Computed values

## Ti$_3$TaC$_2$Ge$_2$ in Pmm2, ε_[001] = -1.6%, uniaxial
DFT-r2SCAN results
energy relative to the unstrained cell: 3.052 meV/atom
uniaxial stress, positive in tension: -4.040 GPa

## NiTi$_2$ in I4/mmm, lattice parameters set to Ti$_2$Pd values
DFT (LDA) results
lowest optical phonon at the zone centre (negative if imaginary): 142.6 cm⁻¹

## La2ScAlO6 in P21/c, at 300 K
DFT-r2SCAN results
frequency below which heat is carried (50%): 60 cm-1
frequency below which heat is carried (90%): 343 cm-1

## ReCoSr$_2$O$_6$ in P2$_1$/c
r2SCAN+U results
formation energy: -2.43 eV per atom

## Au$_8$Ca$_3$Si$_3$ in C2/m
DFT-r2SCAN results
interband ε2 (3 eV): 9.6
interband ε2 (5 eV): 5.9

## Sc$_2$Tl$_2$TeS$_6$ in C2/m
r2SCAN+rVV10 results
rms displacement at 298 K (Te, a): 0.096 Å
rms displacement at 298 K (Te, b): 0.098 Å
rms displacement at 298 K (Te, c): 0.119 Å
rms displacement at 298 K (S, a): 0.102 Å
rms displacement at 298 K (S, b): 0.105 Å
rms displacement at 298 K (S, c): 0.119 Å

## ZnCdGe$_2$P$_4$ in I$\bar{4}$
HSE06+SOC results
undoped Seebeck coefficient with scattering by density of states (900 K): -687 μV/K

## AgBaTeF in P4/nmm, vanadium at the Ag position, optimal growth conditions for forming the defect
r2SCAN+rVV10 with HSE06 band edges results
formation energy with Fermi level at valence band top (charge +2): 0.06 eV
formation energy with Fermi level at valence band top (charge +1): 0.17 eV
formation energy with Fermi level at valence band top (charge 0): 1.57 eV
formation energy with Fermi level at valence band top (charge -1): 3.62 eV
formation energy with Fermi level at valence band top (charge -2): 6.37 eV
formation energy with Fermi level at valence band top (charge -3): 9.31 eV

## GaBaAsF in P4/nmm
DFT-r2SCAN results
width of hyperbolic range: 0.99 eV
mean interband ε2 from 800 to 2500 nm: 1.0

## ErAs on In2AsP(001)
r2SCAN with HSE06 band edges results
remark: this method failed a lab check: a barrier's change between two contacts on one III–V crystal; this method failed a lab check: a barrier's change between two nitrides or other such compounds on Si or Ge; 4f levels left out
electron barrier: 0.245 eV
hole barrier: 0.505 eV

## Al$_{12}$Ni$_6$Sr in R$\bar{3}$m
DFT-r2SCAN results
states at the Fermi level per eV per atom of its element (Sr 4d): 0.23
states at the Fermi level per eV per atom of its element (Ni 3d): 0.29
states at the Fermi level per eV per atom of its element (Al 3p): 0.20

## fcc Ag(110)/tetragonal Ag$_2$BaGeS$_4$(110), fit 2
r2SCAN+rVV10 results
remark: this method failed a lab check: work of separation
work of separation: 1.24 J/m²

## CoCuYBaO$_5$ in P4/nmm
r2SCAN+U results
calculated least direct gap: 1.64 eV

## Ga2TiO5 in P21
DFT-r2SCAN results
electron Frohlich coupling: 3.87
electron polaron binding: 309 meV
electron polaron mass: 6.6 m_e
hole Frohlich coupling: 3.55
hole polaron binding: 283 meV
hole polaron mass: 5.4 m_e

## CrLi$_5$O$_4$ in P2/m
r2SCAN+U shifted to the HSE06 gap results
refractive index at long wavelengths: 1.81
electronic permittivity: 3.27
refractive index at 589 nm: 1.84
birefringence at long wavelengths: 0.054
birefringence at 589 nm: 0.060
Abbe number: 39

## SnIrZr in P$\bar{6}$2c
HSEsol results
lattice constant a: 7.279 Å
lattice constant c: 7.288 Å
expt.: a = 7.321, c = 7.322 Å (single crystal, single-crystal X-ray diffraction)

## Al$_2$Au$_4$MgSc in R$\bar{3}$m
DFT-r2SCAN results
states at the Fermi level per eV per atom of its element (Sc 3d): 0.88
states at the Fermi level per eV per atom of its element (Au 5d): 0.087
states at the Fermi level per eV per atom of its element (Al 3p): 0.46

## CrMo$_2$W$_3$ in Cmmm
DFT-r2SCAN results
states at the Fermi level: 0.46 per eV per atom

## In$_7$P$_2$As$_2$Sb$_3$ in R3m, ε_[0001] = +1.2%, uniaxial
DFT-r2SCAN results
remark: without LO-TO splitting
highest zone-center phonon: 303 cm⁻¹

## InScAg$_2$O$_4$ in P$\bar{3}$m1, holes in the valence band
HSE06+SOC results
Seebeck coefficient at 600 K (doping 1e+18 per cm³): 785 μV/K
Seebeck coefficient at 600 K (doping 1e+19 per cm³): 586 μV/K
Seebeck coefficient at 600 K (doping 1e+20 per cm³): 389 μV/K
Seebeck coefficient at 600 K (doping 1e+21 per cm³): 195 μV/K

## Al$_2$Ca$_4$Si$_2$O$_{11}$ in C2, Al$_{Ca}$, 4c site (0.24, 0.51, 0.22), most favorable growth conditions for this defect
r2SCAN with HSE06 band edges results
formation energy with Fermi level at valence band top (charge +1): -1.38 eV
formation energy with Fermi level at valence band top (charge 0): 3.77 eV
formation energy with Fermi level at valence band top (charge -1): 9.21 eV

## ScZrNiIr in F-43m
DFT-r2SCAN results
interband ε2 (3 eV): 11
interband ε2 (5 eV): 11

## C10H12CdN4O4 in P-1, holes
HSE06+SOC results
remark: The holes are so heavy that they may hop rather than move in bands, which the calculation assumes
Seebeck coefficient at 900 K (doping 1e+18 per cm³): 758 μV/K
Seebeck coefficient at 900 K (doping 1e+19 per cm³): 560 μV/K
Seebeck coefficient at 900 K (doping 1e+20 per cm³): 360 μV/K
Seebeck coefficient at 900 K (doping 1e+21 per cm³): 150 μV/K

## YPbCsCl$_6$ in P312
r2SCAN+rVV10 results
energy above hull: 58 meV/atom
cohesive energy: 3.99 eV/atom
density: 3.23 g/cm³
formation energy with spin-orbit coupling: -2.165 eV/atom